Simulation summary

Task: estimate the r²SCAN result for Hf₂Se₃ [#11].
Answer: color coordinate L* 54, color coordinate a* 5, CIE 1976 b* coordinate -10 and C* (CIELAB color) 11

Task: estimate the r²SCAN+rVV10 result for Ba2InBi3 [Pnma].
Answer: total DOS at the Fermi energy calculated with SOC 0.28 per eV per atom

Q: What does GGA-PBEsol give for tungsten semicarbide (W₂C) [#60]?
A: The theoretical E_g is 0.00 eV.
In experiments on it, the band gap is 0 eV (orthorhombic, metallic, no gap).

Q: What does r²SCAN give for MgScN₂ [#166]?
A: The bulk elastic modulus is 164 GPa.

Q: What does r²SCAN give for Y₂Zr [#139]?
A: The real part ε_1 of the complex permittivity for 633 nm light is -4.1 and the imaginary relative permittivity (2nk) at 633 nm is 17.

Q: What does SevenNet-0 (machine-learned potential) give for Ca₂PtAuP₂ [#187] ((001)-plane biaxial strain: +1.5%)?
A: The elastic strain energy is 1.766 meV atom⁻¹ and the mean in-plane normal stress in the tension-positive convention is 0.898 GPa.

Q: What does r²SCAN+rVV10 give for MgHgSe2 [I-42d]?
A: The mean atomic volume is 27.4 Å³/atom.

Q: What does r²SCAN+U+rVV10 give for Fe3(SO4)2(OH)5·2H2O [P1]?
A: The elastic modulus c11 is 100 GPa, the elastic modulus c12 is 28.8 GPa, the elastic modulus c13 is 28.8 GPa, the elastic modulus c22 is 118 GPa, the elastic modulus c23 is 28.2 GPa and the elastic modulus c33 is 110 GPa.

Task: estimate the r²SCAN result for CsHSO4 [P21/c].
Answer: mean atomic volume 16.4 Å³/atom
In experiments on it, the volume is 16.31 Å³/atom (diffraction).

Q: What does r²SCAN give for a neutral Sr vacancy (next to 6 Au and 6 Ga) in Sr3Mg2Au4Ga2 [P-3m1] (44-atom cell)?
A: The N(E) within ~0.4 eV of E_F is 0.495 states/eV per atom.

Q: What does r²SCAN give for Pd₂MnIn [#123]?
A: The λ at the reflectance dip is 610 nm and the reflectance at the dip is 45 %.

Q: What does r²SCAN+rVV10 give for Ni₃MnTe₈ [#12]?
A: The avg. Bader charge (Ni) is 0.10 e, the avg. Bader charge (Mn) is 0.79 e and the avg. Bader charge (Te) is -0.14 e.